Within r2SCAN+U, the (111) surface of BiCu3Fe4O12 in Im-3 (remark: may be polar) is found to have an E_surf of 1.31 J/m2.
orthorhombic Rh6Mg5Ge in Immm was studied in r2SCAN, where its partial DOS of Rh 4d states at E_F per eV and Rh atom equals 0.46, its partial DOS of Ge 4s states at E_F per eV and Ge atom equals 0.031 and its partial DOS of Ge 4p states at E_F per eV and Ge atom equals 0.32.
Within r2SCAN, rhombohedral Pt6Ba2BAs in R-3m is found to have a calculated E_gap of 0.00 eV.
Within vdW-DF-cx, a (010) slab of monoclinic SnRh5 in C2/m (3.9 Å slab) is found to have a WF of 5.11 eV.
AgPdF4 in C2/m was studied in r2SCAN, where its elastic stiffness C46 equals 0.3 GPa.
monoclinic HfY2CaAs4 in P2/m was studied in vdW-DF2, where its electronic density of states near the Fermi level (within about 0.4 eV) equals 0.155 states/eV per atom.
tetragonal TcCs2Cl5F in I4mm was studied in r2SCAN+rVV10, where its net magnetic moment μ equals 0.00 μ_B/atom.
Ta6VW in Cmmm was studied in r2SCAN, where its net magnetic moment μ equals 0.00 μ_B/atom.
Within r2SCAN+rVV10 shifted to the HSE06 gap, monoclinic GdPrCl3 in C2/m (remark: 4f levels left out) is found to have a calculated absorption onset relative to the band gap of 0.02 eV, a photon energy at which the direct absorption coefficient reaches 10 μm⁻¹ of 1.42 eV, an optical absorption coefficient for vertical transitions at a wavelength of 589 nm of 25 per μm and an ideal solar cell efficiency for a 0.5 μm thick absorber with direct absorption only of 32.2 %.
Within r2SCAN, brownmillerite In2Sr2O5 is found to have a highest linear electro-optical (Pockels) coefficient of 2.91 pm/V, a (n³r)_max of 21.7 pm/V and a highest n³r normalized by the relative permittivity in the field direction of 1.38 pm/V.
A (110) slab of cubic AlIn3As4 in P-43m was studied in HSE06, as a correction to r2SCAN+rVV10, where its surface HSE06-calculated ionization energy (IE) equals 5.40 eV and its E_vac − E_CBM (HSE06, most stable face) equals 4.17 eV.
Within r2SCAN+U, Mn2OF3 in Pnma is found to have an electron m* (∥ b) of 1.8 m_0.
monoclinic Al3ScYSi2 in Cm was studied in r2SCAN, where its elastic stiffness C46 equals 2.0 GPa.
Within r2SCAN, orthorhombic ZnAg2Sr in Pnma is found to have an ε″ (interband, 0.5 eV) of 73, an ε″ (interband, 0.75 eV) of 46, an ε″ (interband, 1 eV) of 32, an ε″ (interband, 1.25 eV) of 23, an ε″ (interband, 1.5 eV) of 21 and an ε″ (interband, 2 eV) of 14.
Within r2SCAN, a (100) slab of tetragonal Al3Co2Fe in P4/mmm (terminated by half a layer of Al over FeCo2) is found to have an on-site magnetic moment μ of the outermost Fe atoms of 2.65 Bohr magnetons.
PdAuBi in Cmcm was studied in r2SCAN, where its partial DOS of Pd 4d states at E_F per eV and Pd atom equals 0.18, its partial DOS of Au 5d states at E_F per eV and Au atom equals 0.060, its partial DOS of Bi 6s states at E_F per eV and Bi atom equals 0.042 and its partial DOS of Bi 6p states at E_F per eV and Bi atom equals 0.43.
Measurements on Zn3CdO4 (alloy, P63mc) find a band gap of 2.46 eV (film, near-band-edge luminescence). Within HSE06, orthorhombic Zn3CdO4 in Pmn21 is found to have a calculated smallest valence-to-conduction band separation at the same k-point of 1.99 eV and a calculated fundamental gap including spin–orbit effects of 1.97 eV.
orthorhombic RhMnCaAsP in Imm2 was studied in HSE06, where its electronic density of states near the Fermi level (within about 0.4 eV) equals 0.302 states/eV per atom and its maximum zone-centre phonon frequency ω_max of the modelled cell equals 438.1 cm-1.
monoclinic InMnKBr4 in P21/m was studied in r2SCAN+U+rVV10, where its Θ_CW equals -5.1 K.
tetragonal Ca4AsS2Cl in I4/mmm was studied in MACE-MPA-0 (machine-learned potential), where its average volume per atom equals 24.8 Å³ per atom.
Within LDA (VWN), Ti2Pt2Cu2InAl in P-4m2 is found to have an electronic density of states near the Fermi level (within about 0.2 eV) of 0.445 states/eV per atom.
CuZn2SeO6 in C2/c was studied in HSE06, where its magnitude of the largest Cu magnetic moment within atomic spheres equals 0.76 Bohr magnetons.
triclinic WCl4 in P-1 was studied in r2SCAN+U+rVV10, where its elastic stiffness C44 equals 8.8 GPa, its elastic stiffness C55 equals 7.5 GPa, its elastic stiffness C66 equals 15.7 GPa, its elastic stiffness C14 equals -1.6 GPa, its elastic stiffness C15 equals 0.0 GPa and its elastic stiffness C16 equals 5.3 GPa.
He at an interstitial site in orthorhombic Ga3IrNi2 in Cmmm was studied in r2SCAN, where its Δμ_tot of the cell upon incorporation of a single He atom equals 0.00 Bohr magnetons.
Within r2SCAN, Sc7Ni2Te2 in Imm2 is found to have a −ΔE_rxn for H2 uptake of 2.24 eV per molecule and a first-step gravimetric H2 capacity of 0.59 %.
Pnma BeAl2O4 (101) grown on 4H SiC (11-20) was studied in r2SCAN+rVV10, where its work of separation equals 1.97 J/m2, its minimum interfacial distance equals 1.68 Å and its interface dipole (ID) equals -0.374 eV.
monoclinic Ga2Na6As3P in Cm was studied in r2SCAN, where its CBM effective mass equals 0.55 m_0.
Within r2SCAN, hexagonal Ni6CaP4 in P-6m2 is found to have an ε′(633 nm) of -0.57 and an ε_2 at 633 nm of 14.
Experimentally, SrRuO3 (Pnma) has a band gap of 0 eV (a metal, no gap). SrRuO3 in Pnma was studied in HSE06, where its calculated E_gap equals 0.70 eV.
Within r2SCAN, monoclinic Pt3Zn2O8 in C2/m is found to have an occupation n_3d per Zn atom of 9.9, a centre of gravity of the occupied Zn 3d states with respect to the top of the valence band of -5.50 eV, an occupation n_5d per Pt atom of 7.6, a centre of gravity of the occupied Pt 5d states with respect to the top of the valence band of -4.03 eV, an occupation n_2p per O atom of 5.0 and a centre of gravity of the occupied O 2p states with respect to the top of the valence band of -4.34 eV.
Within AM05, monoclinic In3ZnY2 in Cm (remark: doubtful: it includes the strain energy of another functional's geometry) is found to have a ΔH_f of -0.48 eV/atom.
Within r2SCAN, Al3Mo on amorphous ZrO2 (remark: a learned potential made the glass; this method failed a lab check: effective work function on HfO₂) is found to have an effective work function (EWF) of 3.74 eV.